Formula  Space group  System  observed  Method  Mean atomic volume [Å3/atom]
WAlN2  P3m1  -  -  r²SCAN+rVV10+SOC  11.0
cubic dicobalt phosphide (Co2P)  Fm-3m, no. 225  -  Co2P (Pnma): volume = 10.92 Å³/atom (diffraction)  DFT-r2SCAN  11.1
cubic Ca1 K1 La1 O6 W1  F-43m, no. 216  -  -  DFT-r2SCAN  14.0
orthorhombic Be1 Si3 Zr3  Imm2, no. 44  -  -  DFT-r2SCAN  16.4
monoclinic Cr2 F6 V1  P2_1/c, no. 14  -  -  r²SCAN+U  12.7
B11 TiAg  P4/nmm, no. 129  -1.5% biaxial strain in the (001) plane  unstrained TiAg (P4/mmm): volume = 17.17 Å³/atom (diffraction)  revPBE  17.8
rhombohedral O6 Pb2 Sn1 Zr1  R3m, no. 160  -  -  r²SCANh  14.1
Ta2CSi  Pmm2  -  -  MACE-MPA-0 (machine-learned potential)  14.5